| Crystal | Space group | System | Functional | Remark | Result | measured |
|---|---|---|---|---|---|---|
| monoclinic Mn2V2O7 | P2_1/c | - | r2SCAN+U | - | V/N 12.7 Å^3/atom | Mn2V2O7 (C2/m): volume 12.85 Å³/atom (diffraction) |
| ludlockite PbFe4As10O22 | - | -0.5% isotropic strain within the (001) plane | LDA | not the ground state | largest local magnetic moment (spin contribution) 4.135 Bohr magnetons | - |
| tetragonal Na2ZnGe2Se6 | I4/mcm | - | HSE06+D3 | - | calculated Eg (direct) 2.33 eV | - |
| SrNi2V2O8 | I41cd | - | r2SCAN+U | - | maximum sphere-projected spin moment 1.68 Bohr magnetons; mean spin-splitting energy over the uppermost 1 eV of the occupied bands 0.012 eV; average spin splitting within 1 eV above the conduction band minimum 0.013 eV; energy of the most stable non-altermagnetic spin configuration with respect to the most stable altermagnetic one 0.0 meV per magnetic atom | - |
| orthorhombic Sr5Al2As6 | Pbam | absolute temperature 300 K | r2SCAN+rVV10 | - | 50% quantile of the κL-weighted phonon frequency distribution 44 1/cm; 90% quantile of the κL-weighted phonon frequency distribution 117 1/cm | - |
| cubic CuCo4S8 | F-43m | - | r²SCAN | - | interband imaginary permittivity ε″ at 3 eV 8.8; interband imaginary permittivity ε″ at 5 eV 4.7 | - |
| hexagonal Pd6Ge2Si | P-62m | - | r²SCAN | - | real permittivity ε′ at 633 nm 6.8; imaginary part of the dielectric function at 633 nm 21 | - |
| interface of SrZr0.25Hf0.75O3 with La0.5Bi0.5Sc0.5Lu0.5O3, strained to PrScO3 (001) | - | - | a dielectric-dependent hybrid with spin–orbit coupling | - | barrier height for holes going from SrZr0.25Hf0.75O3 to La0.5Bi0.5Sc0.5Lu0.5O3 -1.224 eV; calculated band gap of SrZr0.25Hf0.75O3 6.223 eV; calculated band gap of La0.5Bi0.5Sc0.5Lu0.5O3 3.900 eV | - |
| tetragonal NbPt9Zn2 | P4/mmm | Al_{Zn} defect, substitution level 1/4 | PBEsol | - | DOS near EF (about ±0.4 eV) 0.548 states/eV per atom | - |
| monoclinic Fe2CoPtNi8 | P2/m | Zn_{Fe} defect, substitution level 1/4 | PBEsol+DMFT | - | largest screened d-shell local moment in the paramagnetic phase 2.462 Bohr magnetons; max. instantaneous d moment 2.711 Bohr magnetons | - |
| In0.5Lu1.5O3 | Ia-3 | random alloy | r²SCAN | - | mean nearest-neighbor In–O bond distance 2.21 Å; mean nearest-neighbor Lu–O bond distance 2.23 Å | - |
| rhombohedral RbMoBr6 | R-3m | - | PBEsol | - | DOS near EF (about ±0.4 eV) 0.499 states/eV per atom; spin polarization near EF 74.48 %; largest local magnetic moment (spin contribution) 0.877 Bohr magnetons | - |